Computed values

Within r²SCAN, Pt in #194 is found to have a volume per atom of 15.3 Å³ per atom. As measured, Pt (Fm-3m) has a volume of 15.08 Å³/atom (diffraction).
Zn4Be3H4Te5 in P1 was studied in r2SCAN+rVV10, where its volume per atom equals 20.0 Å³ per atom.